compound  symmetry  system  theory  volume [Å³/atom]  experimental value
SiC3  P-4m2  -  PBEsol  8  -
hexagonal AuCu3Sr2  P6/mmm  -  r2SCAN  23  -
rock-salt scandium monosulphide  Fm-3m  uniaxially strained by +2.25% along [110]  PET-MAD-S 1.6 (machine-learned potential)  18  unstrained ScS (Fm-3m): volume = 17.23 Å³/atom (diffraction)
orthorhombic La3NiSi3  Imm2  -  r2SCAN  24  -
FeSi-type AlPt  -  under 6 GPa pressure  PBEsol  14  -
monoclinic CNTh  C2/m  spin polarisation off  r2SCAN  17  -
hexagonal BLa3MoO9  P6_3  -  r2SCAN+rVV10  13  -
orthorhombic CdCs2Se4Zr  Fddd  -  r2SCAN  38  -
NaCl-type scandium monoselenide  -  -  PBE  20  volume = 20.09 Å³/atom (diffraction)
monoclinic B5Os3Sr2  C2  -  r2SCAN  15  -
orthorhombic B2C2LiSc  Imm2  -  r2SCAN  8  -
YSnSbO6  Pna21  -  HSE06  12  -